Computed values

Cl2 Cs1 Rb1 in Pmma, #51
functional: HSE06 hybrid DFT
calculated band gap: 6.6 eV

beta-zirconium nitride chloride
functional: HSE06 hybrid DFT
calculated band gap: 2.7 eV
measured: band gap = 2.5 eV